DFT results

1. TaNbSi in P3m1: WC density of electronic states g(E) within roughly 0.2 eV on either side of the Fermi level 0.494 states/eV per atom, Fermi-surface average of vF 5.180 10⁵ m/s
2. AuSn2Sb2 in Aea2: revPBE (remark: doubtful) density of electronic states g(E) within roughly 0.2 eV on either side of the Fermi level 0.490 states/eV per atom
3. alpha-Ca, -4.5% biaxial (001) strain at constant perpendicular cell length: r2SCAN (remark: doubtful) e-ph coupling constant 0.144
4. zinc-blende BeSe, at p = 12 GPa: r2SCAN theoretical band-gap energy 2.84 eV [experiment: BeSe (F-43m) at ambient pressure: band gap = 4.2 eV]
5. tetragonal B2SbP in P-4m2: PET-OMAD-S (machine-learned potential) mean atomic volume 14.4 A^3/atom
6. B2 AuZn in Pm-3m, ε_[111] = +0.5%, uniaxial: PBE mean atomic volume 16.3 A^3/atom [experiment: unstrained AuZn (Pm-3m): volume = 15.48 Å³/atom (diffraction)]
7. monoclinic LuTaO4 in P2_1: r2SCAN formation energy from the elements -3.47 eV per atom
8. orthorhombic SrZnSiTe4 in I222: r2SCAN+rVV10 mean atomic volume 32.1 A^3/atom
9. rhombohedral ZrTaC2 in R-3m: PBE mean atomic volume 12.0 A^3/atom
10. Y2Rh3Sn5 in Ibam: r2SCAN net spin moment 0.00 μB/atom
11. RuPtAgAl in F-43m: rVV10 mean atomic volume 15.6 A^3/atom
12. hexagonal SrAgP in P6_3/mmc: HSE06 theoretical band-gap energy 0.96 eV
13. orthorhombic Er6AcIr2Po2 in Imm2, element: F: r2SCAN (remark: 4f levels left out) average binding energy Eb of F inserted into the lattice voids 5.88 eV, volume increase of the F-filled structure relative to the unfilled host 3.5 %, E_hull of the F-filled phase (that phase excluded from the hull) 63 meV/atom, mean fluorine binding energy in the F-filled host 5.88 eV, absolute value of the volume change per inserted fluorine atom 5.5 Å3
14. monoclinic Hg3AuO2Br in Cc: r2SCAN+rVV10 theoretical band-gap energy 1.20 eV
15. NaTl-type LiGa: r2SCAN (remark: doubtful) density of electronic states g(E) within roughly 0.2 eV on either side of the Fermi level 0.079 states/eV per atom
16. hexagonal LiCaP in P6_3/mmc: r2SCAN+rVV10 static k value 29.2
17. calcite-type LuBO3: r2SCAN electron band mass 0.47 m₀
18. β-brass (CuZn), ε_biax = +1% in the (111) plane: PBEsol mean atomic volume 12.5 A^3/atom [experiment: unstrained CuZn (Pm-3m): volume = 12.77 Å³/atom (diffraction)]
19. cubic Co3AgN in Pm-3m, double counting: fixed, kelvin: 600: PBEsol+DMFT at 600 K with a fixed double counting spectral weight on magnetic ions normalised to the total at the poorer edge of the DMFT energy gap, assigned 0 if there is no gap or a broad band sets it 0.0 %, site-averaged persistent magnetic moment μ_Co in DMFT 1.0 μ_B
20. orthorhombic Na5CrBr8 in Cmmm: r2SCAN+rVV10 crystal density 3.44 g cm⁻³, ΔE vs. competing phases 22 meV/atom, cohesive energy 3.09 eV per atom
21. bcc Nb: PBE density of electronic states g(E) within roughly 0.4 eV on either side of the Fermi level 1.336 states/eV per atom
22. cubic Tl2SiCl6 in Fm-3m: r2SCAN, on the structure from r2SCAN ε∞ (r2SCAN) 3.60
23. tetragonal Cs2CuAlCl6 in I-42m: PBE theoretical Eg^dir 2.88 eV
24. tetragonal PrYMg4 in P4/nmm: r2SCAN crystal density 3.43 g cm⁻³, ΔE vs. competing phases 8 meV/atom, density of states at the Fermi level 0.45 per eV per atom